First-principles data

HSE06 predicts that Cu2 S4 Sn1 Tl2 (Ibam, No. 72) has a calculated Eg (direct) of 1.55 eV, a calculated energy gap including spin-orbit interaction of 0.91 eV and a calculated smallest direct gap including spin–orbit coupling (SOC) of 1.39 eV. Measurements on Cu2 S4 Sn1 Tl2 (Ibam) find a band gap of 1.4 eV (powder).
SevenNet-0 (machine-learned potential) gives Ag1 Cu1 Mg1 Zr1 (F-43m, No. 216) a polycrystalline longitudinal sound velocity of 4.275 km s⁻¹, an aggregate shear-wave velocity VS of 1.909 km s⁻¹ and a Debye temperature from elastic constants of 245.0 K.
r²SCAN+rVV10 predicts that Cd2TcI8 (C2/m) has a mean Bader basin volume V_Bader of Cd of 22.0 Å³, a mean Bader basin volume V_Bader of Tc of 16.1 Å³ and a mean Bader basin volume V_Bader of I of 46.0 Å³.
HSE06 gives RbK4Br5 (I4/mmm) a calculated Eg (direct) of 5.63 eV, a calculated energy gap including spin-orbit interaction of 5.46 eV and a calculated smallest direct gap including spin–orbit coupling (SOC) of 5.46 eV.
r²SCAN+rVV10 with HSE06 band edges gives a nitrogen-on-sulfur substitution in ordered CdTe0.75S0.25 (Pmm2, No. 25) (in the growth that favours it most) an energy of defect formation with the Fermi level at the gap centre of 2.61 eV.
r²SCAN+U predicts that Li1 Mn2 Na3 O6 (C2/m, No. 12) has a mean Bader effective charge QB of Na of 0.86 e, a mean Bader effective charge QB of Li of 0.90 e, a mean Bader effective charge QB of Mn of 1.98 e and a mean Bader effective charge QB of O of -1.24 e.
r2SCAN gives Al9 Sc2 Y1 (P63/mmc, No. 194) a mean atomic volume of 17.8 Å³/atom.
r2SCAN predicts that the (001) surface of CaN (C2/m) (ending in Ca over N, from the bulk band edges) has a surface electron affinity (EA) of 1.17 eV.
r²SCAN+rVV10 with HSE06 band edges gives Cd(0001) on Mg2GeO4(111) (remark: this method failed a lab check: a barrier's change between two metals on one substrate) a Schottky barrier to the conduction band of 0.41 eV and a Schottky barrier to the valence band of 4.84 eV.
HSE06 gives F6 Li1 W1 (P-1, No. 2) a largest sphere-integrated W moment magnitude of 0.44 μ_B.
r2SCAN gives HfZrMoPt (P4mm) a Hf 5d PDOS at EF (states/eV/Hf atom) of 0.45, a Zr 4d PDOS at EF (states/eV/Zr atom) of 0.46, a Mo 4d PDOS at EF (states/eV/Mo atom) of 1.11 and a Pt 5d PDOS at EF (states/eV/Pt atom) of 0.16.
r2SCAN gives TlVO2(SO4)·3H2O (P21) (remark: signs depend on the cell's orientation) a d34 coefficient of -0.1 pC/N and a d36 coefficient of 8.4 pC/N.
r2SCAN predicts that Hf6CoP2 (P-62m) has a width of the photon-energy range with hyperbolic dispersion of 0.00 eV and a ⟨ε2^inter⟩ (800–2500 nm) of 32.
HSE06 predicts that Ba2 Lu1 O6 W1 (C2/m, No. 12) has a mean atomic volume of 14.4 Å³/atom.
r²SCAN+rVV10 gives a film of cubic TaN(100) on tetragonal HfO2(001) (remark: this method failed a lab check: work of separation) an ideal work of separation of 2.30 J/m2.
r²SCAN+rVV10 predicts that monolayer MoTeS stacked on monolayer MoxW1−xTe2 (x = 0.75) has an areal binding energy of 18.0 meV Å⁻², a vertical distance between the layers of 3.56 Å and an interlayer dipole step of 0.216 eV.
r2SCAN gives Ca1 Ge1 O5 Pd1 (C2/c, No. 15) a c-axis hole effective mass of 0.88 mₑ, an effective mass of holes in the b direction of 5.7 mₑ and an effective mass of holes normal to the (100) plane of 12 mₑ.
HSE06 predicts that the (101) surface of Al2 Ge1 N4 Zn1 (I-42m, No. 121) (outermost layer a half layer of Zn, subsurface N, from the bulk band edges) has a surface electron affinity (EA) of 2.33 eV.
r2SCAN gives Al3 Ge1 La2 Pd4 (P-4m2, No. 115) a ρλ along the worst axis of 33.4 ×10⁻¹⁶ Ω m².
optB88-vdW gives VFe5S8 (Pm) a density of electronic states g(E) within roughly 0.4 eV on either side of the Fermi level of 0.776 states/eV per atom.
r2SCAN gives Ca2 Hf6 La1 N9 (P-31m, No. 162) a total magnetic moment per atom of 0.00 Bohr magnetons per atom.
r²SCAN+rVV10 predicts that K2 Np2 Pa1 Se6 (C2/m, No. 12) has a mean atomic volume of 32.5 Å³/atom.
r2SCAN gives ThCr2Si2-type SmCo2Si2 a Sm 5d PDOS at EF (states/eV/Sm atom) of 0.49, a Co 3d PDOS at EF (states/eV/Co atom) of 0.62 and a Si 3p PDOS at EF (states/eV/Si atom) of 0.18.
r2SCAN predicts that Ag1 La2 Pt4 Zn3 (C222, No. 21) has a density of electronic states g(E) within roughly 0.4 eV on either side of the Fermi level of 0.412 states/eV per atom, a largest normal-mode wavenumber at the simulation cell's Brillouin-zone center of 195.8 cm-1 and a formation energy referenced to the I4/mmm phases of LaPt2Zn2 and LaPt2Ag2 of 7.348 meV per atom.